With r2SCAN meta-GGA, we obtain for the Ba-La-Zn compound BaLa$_{2}$Zn$_{3}$ (space group P4/mmm, #123) a (ρλ)_max (worst transport axis) of 25.7 ×10⁻¹⁶ Ω m².
With r2SCAN meta-GGA, we obtain for Ta$_{5}$Ga$_{3}$N (tantalum gallium nitride) (space group P6$_{3}$/mcm, #193) a magnetic moment of 0.00 μ_B/atom.
Calculations on B$_{2}$GeMgN$_{4}$ (space group I$\bar{4}$2m, #121) (-1.2% axial strain in the [100] direction) with r2SCAN meta-GGA yield a minimum optical phonon frequency ω$_{min}$ at the Γ point (imaginary modes negative) of 323.2 cm^-1, an average high-frequency dielectric constant of 5.027 and a long-wavelength refractive index n$_{∞}$ averaged over polarisation directions of 2.242.
Calculations on KCaCrF6 (space group P-31c) with r2SCAN+U yield an electron DOS mass m$_{de}$ of 22 mₑ, a 300 K effective density of conduction-band states N$_{C}$ of 2.6e+21 cm⁻³, an energy distance to the next-lowest conduction band with the same spin orientation of 0.00 eV, an E$_{CBM}$(opposite spin) − E$_{CBM}$ of 0.83 eV, a valence-band density-of-states effective mass of 38 mₑ and a N$_{V}$ (300 K) of 5.9e+21 cm⁻³.
With r2SCAN, from the Fermi surface, we obtain for Sc3AsSe2 (space group Immm) an average unscreened plasma frequency of 4.57 eV.
Calculations on rutile F$_{2}$Zn with MS2 yield a formation energy of -2.22 eV/atom. Experimentally, F2Zn (P42/mnm) has a formation enthalpy of -764.4 kJ/mol (298 K, fluorine bomb calorimetry).
Calculations on BaMo$_{2}$O$_{4}$ (barium molybdenum oxide) (space group Cmcm, #63) with r2SCAN+D3(BJ) yield a formation energy of -2.06 eV/atom.
Calculations on C$_{14}$H$_{10}$FNOS (space group P$\bar{1}$, #2) with r2SCAN+rVV10 yield a magnitude of the N quadrupole coupling constant of 3.66 MHz, a highest nuclear quadrupole resonance frequency of nitrogen of 2.85 MHz, an EFG V$_{zz}$ (S) of 16.4 ×10²¹ V/m², a (V$_{xx}$ − V$_{yy}$)/V$_{zz}$ at the S site of 0.75, a magnitude of the S quadrupole coupling constant of 27.6 MHz and a highest nuclear quadrupole resonance frequency of sulfur of 15.0 MHz.
With optB88-vdW, we obtain for Ga$_{2}$O$_{7}$Si$_{2}$ (space group C2/m, #12) an average electron effective mass of 0.36 mₑ.
Calculations on In2Si2O7 (space group C2/m) with PBE0 (remark: without LO-TO splitting) yield a top zone-centre optical mode of 1156 cm^-1. In the lab, In2Si2O7 (C2/m) shows a highest zone-centre phonon of 1175 cm⁻¹ (infrared spectroscopy).
With HSE06 hybrid DFT, we obtain for the Ca-Pd-Rh compound Ca$_{2}$PdRh (space group Fm$\bar{3}$m, #225) a minimum optical phonon frequency ω$_{min}$ at the Γ point (imaginary modes negative) of 88.64 cm^-1.
With r2SCAN meta-GGA, we obtain for LiYPd$_{2}$Ge$_{2}$ (lithium yttrium palladium germanide) (space group P$\bar{3}$m1, #164) a formation energy of -0.79 eV/atom.
Calculations on the (11$\bar{2}$0) surface of Co-Pt-Ni-Al compound CoPtNiAl (space group R3m, #160) (4.0 Å thick film) with r2SCAN meta-GGA yield a magnetic moment of 0.61 μ_B/atom.
Calculations on the Ta-Ti-V-W compound TaTi$_{3}$V$_{6}$W$_{2}$ (space group R$\bar{3}$m, #166) (ordering with R$\bar{3}$m symmetry, 50% of pairs unlike) with N12 (remark: doubtful: it includes the strain energy of another functional's geometry) yield a formation energy of 0.02 eV/atom.
With r2SCAN meta-GGA, we obtain for ScTaP$_{2}$ (scandium tantalum phosphide) (space group R3m, #160) a Sc 3d PDOS per atom integrated over occupied states of 1.9, an occupied Sc 3d band center relative to the Fermi level of -3.42 eV, a Ta 5d PDOS per atom integrated over occupied states of 4.1, an occupied Ta 5d band center relative to the Fermi level of -3.38 eV, a P 3p PDOS per atom integrated over occupied states of 3.8 and an occupied P 3p band center relative to the Fermi level of -4.12 eV.
With r2SCAN meta-GGA, we obtain for Pd14CuIn (space group Amm2) an average net Bader charge per Pd atom of -0.08 e, an average net Bader charge per Cu atom of 0.23 e and an average net Bader charge per In atom of 0.85 e.